Q: What does r2SCAN give for L12 Fe3Ni in Pm-3m, cubic?
A: The formation energy is 0.02 eV per atom.

Task: estimate the r2SCAN+rVV10 result for Ba2SrAlO in P4/mmm.
Answer: average QTAIM atomic volume of Ba 30.0 Å^3, average QTAIM atomic volume of Sr 22.1 Å^3, average QTAIM atomic volume of Al 54.6 Å^3 and average QTAIM atomic volume of O 16.6 Å^3

Task: estimate the PBEsol result for the cesium zinc gallium selenide CsZn2GaSe4 in I222, orthorhombic.
Answer: hole effective mass (harmonic mean over directions) 0.896 m₀

Q: What does r2SCAN+rVV10 give for a-LaGeTeOx (La:Ge:Te = 36:9:55) (remark: a learned potential made the glass)?
A: The high-frequency dielectric constant is 4.01 and the static dielectric constant ε_0 is 16.6.

Task: estimate the r2SCAN result for the niobium molybdenum silicide NbMoSi in P-62m, hexagonal.
Answer: calculated band gap 0.00 eV

Task: estimate the r2SCAN+rVV10 result for Rb3HfS3 in C2/m.
Answer: electron effective mass along an axis tilted 18 degrees from [10−1] 0.91 m₀, m_e*[010] 0.95 m₀ and electron effective mass along an axis tilted 10 degrees from [101] 1.8 m₀

Q: What does MACE-MPA-0 (machine-learned potential) give for LaCuS2 in P3m1 (+0.75% shear strain between [0001] and [1-100])?
A: The lowest optical phonon frequency at Γ (imaginary shown as negative) is 54.67 cm-1.

Q: What does r2SCAN give for the (100) face of magnesium zinc sulfide MgZnS2 in Pna21, orthorhombic?
A: The surface energy γ is 0.56 J/m^2.

Task: estimate the r2SCAN+U result for Ni3Cr2Ti(PO4)6 in R3, rhombohedral.
Answer: formation energy -2.20 eV per atom

Q: What does r2SCAN+rVV10 give for La4Rh3Bi8 in P-4m2?
A: The formation energy is -0.75 eV per atom.

Task: estimate the r2SCAN result for the titanium niobium nitride Ti4NbN4 in P3m1, trigonal.
Answer: formation energy -1.70 eV per atom

Task: estimate the HSE06 result for In_Cu in copper indium tungsten oxide CuInW2O8 in C2/c, monoclinic (remark: further charges may be stable).
Answer: (2+/+) double donor level above the valence band 1.15 eV and (2+/+) double donor level below the conduction band 0.53 eV

Task: estimate the r2SCAN result for TiRu2NiAl2 intermetallic in Cmmm, orthorhombic (on the lattice of TiRu2RhAl2).
Answer: lowest optical phonon frequency at Γ (imaginary shown as negative) 152.7 cm-1

Q: What does r2SCAN give for the strontium indium rhodium oxide Sr3InRhO6 in R-3c, rhombohedral?
A: The elastic shear modulus is 64.4 GPa, the Young modulus is 164 GPa, the ν is 0.27, the density ρ is 6.26 g/cm³, the K is 120 GPa and the A_U is 0.24.

Task: estimate the r2SCAN result for the gadolinium magnesium carbide Gd6Mg23C in Fm-3m, cubic.
Answer: partial DOS of Gd 5d states at E_F per eV and Gd atom 0.97, partial DOS of Gd 4f states at E_F per eV and Gd atom 0.029 and partial DOS of C 2p states at E_F per eV and C atom 0.15

Q: What does HSE06 give for As_Ge in GeSb4S7 in P21/m, monoclinic?
A: The (+/-) transition level above the valence band is 1.48 eV and the (+/-) transition level below the conduction band is 0.15 eV.

Task: estimate the r2SCAN result for CsSF5 in P21/m, monoclinic.
Answer: K/G 2.77, longitudinal wave speed c_L 2.34 km/s, shear-wave speed c_s 1.15 km/s, v_m 1.30 km/s, Debye characteristic temperature 145 K and minimum lattice thermal conductivity κ_min 0.37 W/mK

Q: What does r2SCAN+rVV10 give for the rubidium magnesium zirconium telluride Rb2MgZr2Te6 in C2/m, monoclinic?
A: The average QTAIM atomic volume of Rb is 30.2 Å^3, the average QTAIM atomic volume of Mg is 6.8 Å^3, the average QTAIM atomic volume of Zr is 15.2 Å^3 and the average QTAIM atomic volume of Te is 47.1 Å^3.

Task: estimate the r2SCAN result for the samarium nickel germanide SmNiGe2 in Cmcm, orthorhombic.
Answer: n(Ge 4p) per atom summed over filled states 2.9 and germanium 4p band centre (filled states only, Fermi level at zero) -3.46 eV

Q: What does HSE06 give for GaP (gallium phosphide) in P63mc, hexagonal?
A: The calculated minimum direct band gap is 2.40 eV and the calculated band gap with SOC is 2.22 eV.
As measured, GaP (phase not stated) has a band gap of 2.26 eV (indirect, approximate). As measured, GaP (zincblende, F-43m) has a smallest direct gap of 2.78 eV (300 K).

Task: estimate the DD-r2SCANH result for HgZn4S3Se2 in I-4m2, tetragonal.
Answer: calculated band gap 2.05 eV

Q: What does PBEsol give for Ge2Sn3 in R3m (+1.5% biaxial strain in the (0001) plane)?
A: The elastic strain energy is 4.288 meV atom⁻¹ and the mean in-plane stress σ_∥ (positive = tensile) is 1.523 GPa.

Q: What does r2SCAN+U+rVV10 give for the rubidium thallium copper bromide RbTlCuBr4 in P21, monoclinic?
A: The volume is 31.3 A^3/atom.

Task: estimate the r2SCAN result for the sodium strontium rhodium hydride NaSrRhH6 in F-43m, cubic (at 300 K).
Answer: phonon frequency below which 50% of the heat is carried for a grain size of 100 nm 69 cm-1

Q: What does HSE06 give for InGeTe2 in R-3m (-1.5% biaxial strain in the (0001) plane)?
A: The lowest optical phonon frequency at Γ (imaginary shown as negative) is 53.36 cm-1.

Q: What does r2SCAN+rVV10 give for Ba3Ta2S8 in R-3m?
A: The bulk elastic modulus is 43 GPa.

Q: What does r2SCAN+U give for NaZnFe2(PO4)3 in P212121?
A: The magnitude of the Zn quadrupole coupling constant is 10.8 MHz and the frequency of the uppermost Zn NQR line is 3.13 MHz.

Q: What does r2SCAN give for MoSi in Cmcm?
A: The reflectivity (450 nm) is 44 %, the reflectivity (550 nm) is 52 %, the reflectivity (633 nm) is 49 % and the reflectivity (650 nm) is 48 %.

Q: What does r2SCAN give for YPd12Bi3 intermetallic in P4/mmm, tetragonal?
A: The formation energy is -0.39 eV per atom.

Task: estimate the r2SCAN+rVV10 result for Lu2SiO5(20-1)/BP(110).
Answer: work of interfacial separation 1.22 J/m^2, shortest film–substrate distance 1.48 Å and dipole potential step across the interface -1.96 eV

Task: estimate the r2SCAN result for orthorhombic tungsten diphosphide.
Answer: Drude plasma energy ħΩ_p 2.40 eV, root mean square (RMS) electron velocity on the Fermi surface 4.32 ×10⁵ m/s, figure of merit ρ_0λ 41.4 ×10⁻¹⁶ Ω m², ħω_p,min 2.05 eV, ħω_p (max) 2.63 eV and ρ × λ (best axis) 30.7 ×10⁻¹⁶ Ω m²

Q: What does r2SCAN give for C11b niobium disilicide?
A: The calculated band gap is 0.00 eV.
In experiments on NbSi2 (P6222), the band gap is 0 eV (a metal, no gap).